Simulation summary

calcium nickel silicide CaNi₂Si₂ (I4/mmm) | GGA-PBEsol | volume: 14.9 Å³ per atom
rubidium vanadium molybdenum oxide RbVMoO₆ (Cc) | r2SCAN meta-GGA | formation energy: -2.34 eV per atom
InAl2NAs2 (I-4m2) | PET-OMat-S (machine-learned potential) | lowest optical phonon at the zone centre (negative if imaginary): 56.84 cm⁻¹
LiZrRuIn intermetallic (F4̄3m) | r2SCAN meta-GGA | calculated band gap: 0.00 eV
indium niobium sulfide InNbS₂ (P6̄m2) | GGA-PBEsol | net magnetic moment: 0.00 μB per atom
sodium manganese zirconium fluoride NaMnZr₂F₁₁ (C2/m) | r2SCAN+U (remark: the magnetic order is undecided) | net magnetic moment: 0.00 μB per atom
Ca₄GdO₁₀B₃ (Cm) | r2SCAN meta-GGA | density: 3.76 g/cm³ | energy above competing phases: -1 meV/atom | cohesive energy: 6.51 eV/atom [lab value: density 3.736 g/cm³ (single crystal, calculated from X-ray cell)]
terbium scandium sulfide TbSc₄S₅ (C2/m) | r2SCAN with the coupling to phonons | Sommerfeld coefficient γ in r2SCAN: 21.15 mJ/(mol K²)
BiCr2AsO6 (R3) | r2SCAN+U | calculated least direct gap: 2.86 eV
tetragonal CrKF₃, start: HSE06 | G0W0 from HSE06 | band gap by G0W0 from HSE06: 5.38 eV | least direct gap within one spin by G0W0 from HSE06: 5.39 eV | splitting of the conduction edge between the spins by G0W0 from HSE06: 0.00 eV | splitting of the valence edge between the spins by G0W0 from HSE06: 0.00 eV
Cd₂SbP₂Br (C2/c) | a fit to the RPA's screening (on r2SCAN's bands) | inverse range of the screening: 1.20 Å⁻¹
antifluorite Li2S (Fm-3m) | GGA-PBEsol | shear modulus (Hill average): 33.62 GPa | Young's modulus (Hill average): 79.68 GPa | elastic constant C11: 85.88 GPa | elastic constant C12: 20.25 GPa | elastic constant C44: 34.18 GPa
huntite-type YSc₃B₄O₁₂ | r2SCAN meta-GGA | volume: 10.8 Å³ per atom
AuCu3-type Pt₃Y, -1% biaxial strain in the (001) plane | GGA-PBEsol | lowest optical phonon at the zone centre (negative if imaginary): 124.1 cm⁻¹ | resistivity from phonons at 300 K (in the basal plane): 13.91 μΩ cm | resistivity from phonons at 300 K (along c): 13.95 μΩ cm | electron-phonon coupling constant λ: 0.283 | electrons' mean free path at 300 K: 11.00 nm
Au, +1% biaxial strain in the (001) plane | GGA-PBEsol | volume: 17.0 Å³ per atom [lab value: unstrained Au (Fm-3m): volume 16.88 Å³/atom (293 K, diffraction)]
Ti₂Ru intermetallic (I4/mmm) | GGA-PBEsol | density: 7.37 g/cm³ | states at Fermi level: 0.96 per eV per atom
CuIn5Te8 (P-42m) | r2SCAN+rVV10 | net magnetic moment: 0.00 μB per atom
iron chloride Fe₃Cl₈ (P2/m) | r2SCAN+rVV10 | net magnetic moment: 0.00 μB per atom
cubic K₂SiF₆ (Fm3̄m) | r2SCAN+rVV10 | calculated band gap: 8.70 eV [lab value: optical gap 9.6 eV (powder, 7.3 K, exciton peak in synchrotron VUV luminescence excitation spectrum)]
cobalt germanide Co₃Ge₂ (P6̄m2) | DFT-LDA | net magnetic moment: 0.29 μB per atom
In2PAs (P-4m2), +2% biaxial strain in the (110) plane | r2SCAN meta-GGA (remark: doubtful: so small a gap may close between the k-points) | calculated band gap: 0.09 eV
Sr₃Li₄Ge₂N₆ (C2/m) | TASK | calculated excess of the least direct gap over the band gap in TASK: 0.11 eV
BeNH₂Br (C222₁) | QSGW | calculated band gap: 8.85 eV
K₄P₃H₇ (R3) | r2SCAN meta-GGA | electronic permittivity: 2.88 | lowest optical vibration at Γ: 40 cm⁻¹ | highest vibration at Γ, with the longitudinal shift: 2323 cm⁻¹ | mean frequency of the polar vibrations: 109 cm⁻¹